First-principles data

Calculations on a Zr3Ir/SiGe(100) Schottky junction with r²SCAN yield an interfacial energy of -0.54 J/m².

Experiment gives unstrained ZrNi2Si2 (I4/mmm) a volume of 13.61 Å³/atom (diffraction). Calculations on tetragonal ZrNi2Si2 (zirconium nickel silicide) [I4/mmm] (uniaxial strain ∥ [001]: -0.75%) with HSE06 yield a cell volume per atom of 13 Å3/atom.

With HSE06, we obtain for rhombohedral LiAgPb2Cl6 (lithium silver lead chloride) [R3] a calculated energy gap of 4.7 eV.

With r²SCAN, we obtain for tetragonal CuK4CsO2Se [P4/mmm] (+1.5% uniaxial deformation along [001], cell otherwise fixed) a low-frequency dielectric constant of 8.

With r²SCAN+rVV10, we obtain for a Mg(OH)2/SnSe van der Waals heterostructure an interface binding energy of 15.5 meV Å⁻², an interfacial distance of 2.49 Å and an interfacial dipole step ΔV of -0.287 eV.

With r²SCAN + SOC, we obtain for hole transport in rhombohedral Tl2SrSe2O8 [R-3m] a Seebeck coefficient (1e+18 cm⁻³ doping, 300 K) of 790 uV/K, a Seebeck coefficient (1e+19 cm⁻³ doping, 300 K) of 591 uV/K, a Seebeck coefficient (1e+20 cm⁻³ doping, 300 K) of 393 uV/K and a Seebeck coefficient (1e+21 cm⁻³ doping, 300 K) of 201 uV/K.

With r²SCAN, we obtain for cubic RhIrCuGe (rhodium iridium copper germanide) [F-43m] a distance between the nearest iridium and copper atoms of 2.58 Å, a distance between the nearest rhodium and copper atoms of 2.58 Å and a distance between the nearest rhodium and germanium atoms of 2.58 Å.

Calculations on Ta2WMo [P4/mmm] with HSE12s yield a cell volume per atom of 17 Å3/atom.

Calculations on orthorhombic CaSc2O4 (calcium scandium oxide) [Pnma] with r²SCAN yield an electronic part of the relative permittivity (εel) of 4.22, a phonon contribution to the static permittivity of 15.9, an index of refraction of 2.05, a birefringence δ of 0.074, a sub-gap reflectivity R of 0.119 and an electronic polarizability of 10.1 Å³ per formula unit.

With r²SCAN, we obtain for the (001) surface of Ba2Cu5Si4 [C2/m] (remark: on (001), N next to Ba and Cu, H to Cu) a DFT-r2SCAN energy of side-by-side NH3 dissociation products of -1.06 eV.

Calculations on triclinic DyCuW2O8 (dysprosium copper tungsten oxide) [P-1] with r²SCAN yield a cell volume per atom of 13 Å3/atom.

With r²SCAN, we obtain for tetragonal Ce-Pt-Ga compound CePtGa3 [I4mm] a ρλ along the worst axis of 21.5 ×10⁻¹⁶ Ω m².

Calculations on triclinic C10H18O4 [P-1] with r²SCAN+rVV10 yield a K/G of 2.23, a speed of longitudinal sound waves of 4.11 km/s, a transverse elastic wave velocity vt of 2.18 km/s, a mean sound velocity vm of 2.44 km/s, a characteristic Debye temperature Θ of 363 K and a minimal lattice thermal conductivity (k_min) of 1.2 W/mK.

With r²SCAN, we obtain for cubic NaCaRhH6 (sodium calcium rhodium hydride) [F-43m] a distance between the nearest rhodium and hydrogen atoms of 1.65 Å, a distance between the nearest calcium and hydrogen atoms of 2.54 Å and a distance between the nearest sodium and hydrogen atoms of 2.54 Å.

With r²SCAN+rVV10, we obtain for monoclinic ZnH2O (111) [P2_1] a surface formation energy of 0.7 J/m².

With r²SCAN+U, we obtain for trigonal Sr3CuFe2O9 (strontium copper iron oxide) [P-3m1] a magnetization M of 0.4 μB per atom.

Calculations on La6Au2CN [P21/c] with r²SCAN yield a Vzz at the C nucleus of -0.37 ×10²¹ V/m², an asymmetry parameter of the electric field gradient at C of 0.70, a Vzz at the N nucleus of -0.64 ×10²¹ V/m², an asymmetry parameter of the electric field gradient at N of 0.22, an abs(CQ) for N of 0.317 MHz and a highest zero-field quadrupole resonance frequency of the N nuclei of 0.255 MHz.

Calculations on S on O's site in Cd2P6O17 [P21/c] (site 4e at 0.45 0.64 0.58) with r²SCAN with HSE06 band edges (remark: By its imaginary polar vibration the perfect crystal would distort at 0 K, and these numbers are for the undistorted form) yield a transition level ε(2+/+) measured from the VBM of 1.23 eV, a transition level ε(2+/+) measured down from the CBM of 5.22 eV, a transition level ε(+/0) measured from the VBM of 1.31 eV and a transition level ε(+/0) measured down from the CBM of 5.14 eV.

Calculations on tetragonal Rb2CsAsO4 [I-42m] with HSE06+BSE yield a lowest direct exciton binding energy of 1.207 eV and an index of refraction n at a wavelength of 589 nm accounting for electron-hole attraction of 1.708.

Calculations on hexagonal HoGdH2I4 [P-6m2] with r²SCAN+rVV10 yield a cell volume per atom of 27 Å3/atom.

Experimentally, C20H16Br2 (P-1) at ambient pressure has a volume of 10.60 Å³/atom (133 K, diffraction). Calculations on triclinic C20H16Br2 [P-1] (at 3 GPa) with rVV10 yield a cell volume per atom of 9 Å3/atom.

Calculations on tetragonal Sc2ZrRh5B2 (scandium zirconium rhodium boride) [P4/mbm] with r²SCAN yield a mean interband ε″ (800–2500 nm) of 35.

With HSE06 + SOC, we obtain for orthorhombic IrS2 (iridium disulphide) [Pnma] a Sb (undoped, 600 K) of 319 uV/K and a Sb (undoped, 900 K) of 315 uV/K.

When LiCrP2O7 (P21) is measured, a = 4.787, b = 8.005, c = 6.909 Å (single crystal, 296 K, single-crystal X-ray diffraction, on the paper's own axes). Calculations on monoclinic LiCrP2O7 (lithium chromium diphosphate) [P2_1] with r²SCAN yield an a of 4.790 Å, a b-axis lattice constant of 8.002 Å and a unit cell dimension c of 6.937 Å.